DFT results

chalcopyrite-type SnZnSb2, ε_biax = +0.75% in the (110) plane; PBEsol (remark: without LO-TO splitting); highest zone-center phonon 200 cm-1
wurtzite CdS (P63mc), -1% uniaxial strain along [0001]; PBEsol (remark: without LO-TO splitting); highest zone-center phonon 297 cm-1 [observed: CdS (F-43m): highest zone-centre phonon 246 cm⁻¹ (film, 4.1 nm, 100 K, in situ resonant Raman)]
Sb4Te4I3Cl (Cm); r²SCAN+D3(BJ) (remark: without LO-TO splitting); highest zone-center phonon 195 cm-1
ScSbSe (P4/nmm); SevenNet-0 (machine-learned potential) (remark: without LO-TO splitting); highest zone-center phonon 188 cm-1
NbScO4 (I4_1/a); SevenNet-l3i5 (machine-learned potential) (remark: without LO-TO splitting); highest zone-center phonon 752 cm-1
MoSc2O6 (P4_2/mnm); r2SCAN (remark: without LO-TO splitting); highest zone-center phonon 831 cm-1
LaOsSi3 (I4mm); PBEsol (remark: without LO-TO splitting); highest zone-center phonon 402 cm-1
Ti4O3N (Pm-3m); r2SCAN (remark: has imaginary modes; without LO-TO splitting); highest zone-center phonon 529 cm-1